RS-DDH run on Mg2TiO4 (#164), strained +3% in shear between [1-100] and [0001] finished: theoretical band gap E_g = 7.25 eV
HSE06 run on Ca2Ta2O7 (P21) finished: theoretical band gap E_g = 4.92 eV
r²SCAN run on ScSbO3 (#148) finished: theoretical band gap E_g = 3.37 eV
HSE06 run on SrAg2SnSe3S (#1) finished: theoretical band gap E_g = 0.72 eV
HSE12 run on CdHgZn2Te4(010) slab (#8), 6.6 Å thick film finished: theoretical band gap E_g = 2.69 eV
HSE06 run on MnFeCl5 (C2/c) finished: theoretical band gap E_g = 1.81 eV
HSEsol run on K2Cu4O3 (I-4m2) finished: theoretical band gap E_g = 2.50 eV
HSE06 run on ThCN (#12) finished: theoretical band gap E_g = 2.39 eV
r2SCAN+U+rVV10 run on CsCuInCl6 (#5) finished: theoretical band gap E_g = 1.59 eV
HSE06 run on Mg5CdO6 (#12) finished: theoretical band gap E_g = 4.55 eV
r2SCAN+rVV10 run on As5Te7At (Cm) finished: theoretical band gap E_g = 0.47 eV
r²SCAN run on C15 LaIr2 finished: theoretical band gap E_g = 0.00 eV [measured: band gap = 0 eV (a metal, no gap)]
r²SCAN run on Mg3Hf2TiN6 (C2/m), (100) surface, 13.2 Å film finished: theoretical band gap E_g = 1.29 eV
HSE06 run on CoNiAs (P4/nmm) finished: theoretical band gap E_g = 0.00 eV
HSE06 run on C14H11BrO2S (#4) finished: theoretical band gap E_g = 2.85 eV
HSE06 run on CsBa2SnS4Cl (#140) finished: theoretical band gap E_g = 3.37 eV [measured: CsBa2SnS4Cl (α, monoclinic): band gap = 2.6 eV]
GLLB-SC run on Ba2ZrTiO6 (#225), under uniaxial strain of -0.75% in the [111] direction finished: theoretical band gap E_g = 4.66 eV [measured: unstrained Ba2ZrTiO6 (alloy, Pm-3m): band gap = 3.3 eV (diffuse reflectance)]
DD-PBE0 run on GaAl3BP5 (#160), +2% equibiaxial strain in (0001) finished: theoretical band gap E_g = 1.44 eV
HSE06 run on K2S3O6 (#62) finished: theoretical band gap E_g = 5.07 eV
PBEsol+DMFT run on MnAl (Pm-3m), -0.75% uniaxial strain along [111] finished: theoretical band gap E_g = 0.00 eV
HSE06 run on PtAu(SO4)2 (#12) finished: theoretical band gap E_g = 1.72 eV
HSE06 run on C22H32N6O6 (#2) finished: theoretical band gap E_g = 4.24 eV
HSE06 run on C6H8Mn3O10P2 (#14) finished: theoretical band gap E_g = 4.50 eV
HSE06+D3(BJ) run on SnPt2Se6 (#164), under an applied pressure of 8 GPa finished: theoretical band gap E_g = 0.00 eV